Computed values

formula	space group	system	method	remark	result	expt.
AlB2N3	P63mc	at 12 GPa	HSE06+BSE	-	binding energy of the lowest zero-momentum exciton 0.401 eV; lowest dipole-allowed exciton energy 6.258 eV; index of refraction at 589 nm (excitons included) 2.172	-
C2H6Cd	P21/c	-	HSE06+BSE	-	binding energy of the lowest zero-momentum exciton 1.090 eV; lowest dipole-allowed exciton energy 4.140 eV; index of refraction at 589 nm (excitons included) 1.978	-
SrCl2	P42/mnm	on the lattice of CaCl2	HSE06+BSE	-	binding energy of the lowest zero-momentum exciton 1.222 eV; lowest dipole-allowed exciton energy 6.151 eV; index of refraction at 589 nm (excitons included) 1.797	unstrained SrCl2 (Fm-3m): refractive index 1.65 (at 589 nm)
KNbO3	R-3	-	HSE06+BSE	-	binding energy of the lowest zero-momentum exciton 1.349 eV; lowest dipole-allowed exciton energy 4.477 eV; index of refraction at 589 nm (excitons included) 2.074	KNbO3 (Amm2): refractive index 2.3
HgMoO4	C2/c	+2.4% biaxial strain in the (100) plane, other dimensions held	HSE06+BSE	-	binding energy of the lowest zero-momentum exciton 0.735 eV; lowest dipole-allowed exciton energy 3.342 eV; index of refraction at 589 nm (excitons included) 2.359	-
BaHfP2O8	C2/m	-	HSE06+BSE	-	binding energy of the lowest zero-momentum exciton 1.312 eV; lowest dipole-allowed exciton energy 5.725 eV; index of refraction at 589 nm (excitons included) 1.772	-
NaAg2AlF6	Fm-3m	at 3 GPa	HSE06+BSE	-	binding energy of the lowest zero-momentum exciton 2.033 eV; index of refraction at 589 nm (excitons included) 1.587	-
GeF4	Fdd2	-	HSE06+BSE	-	binding energy of the lowest zero-momentum exciton 3.833 eV; lowest dipole-allowed exciton energy 4.777 eV; index of refraction at 589 nm (excitons included) 1.450	-
ordered Mg0.5Zn0.5I	P6_3/mmc	-	HSE06+BSE	-	binding energy of the lowest zero-momentum exciton 0.736 eV; lowest dipole-allowed exciton energy 2.093 eV	-
Ba2LaTaO6	R-3	+0.75% uniaxial strain along [1-100]	G0W0+BSE	doubtful	binding energy of the lowest zero-momentum exciton 0.609 eV; index of refraction at 589 nm (excitons included) 2.204	-
TeO2	Fdd2	at 10 GPa	HSE06+BSE	-	binding energy of the lowest zero-momentum exciton 0.408 eV; lowest dipole-allowed exciton energy 4.730 eV; index of refraction at 589 nm (excitons included) 2.426	TeO2 (paratellurite, P41212) at ambient pressure: refractive index 2.41 (single crystal)
cubic perovskite RbCaH3	-	+1.6% biaxial strain in the (001) plane	G0W0+BSE	-	binding energy of the lowest zero-momentum exciton 0.687 eV; lowest dipole-allowed exciton energy 5.198 eV; index of refraction at 589 nm (excitons included) 1.815	-
α-BaZrP2O8	-	-	HSE06+BSE	-	binding energy of the lowest zero-momentum exciton 1.353 eV; lowest dipole-allowed exciton energy 5.097 eV; index of refraction at 589 nm (excitons included) 1.778	-
Li2WO4	Fd-3m	-	HSE06+BSE	-	binding energy of the lowest zero-momentum exciton 2.028 eV; lowest dipole-allowed exciton energy 4.381 eV; index of refraction at 589 nm (excitons included) 1.922	Li2WO4 (R-3): refractive index 1.658 (powder, at 589 nm, in the basal plane, grain immersion)
TlTaF6	Fm-3m	-	HSE06+BSE	doubtful: the reference from which the result counts may be unsound	binding energy of the lowest zero-momentum exciton 2.917 eV	-
LaLuV2O8	I-4m2	-	HSE06+BSE	doubtful	binding energy of the lowest zero-momentum exciton 1.122 eV; lowest dipole-allowed exciton energy 3.886 eV; index of refraction at 589 nm (excitons included) 2.149	-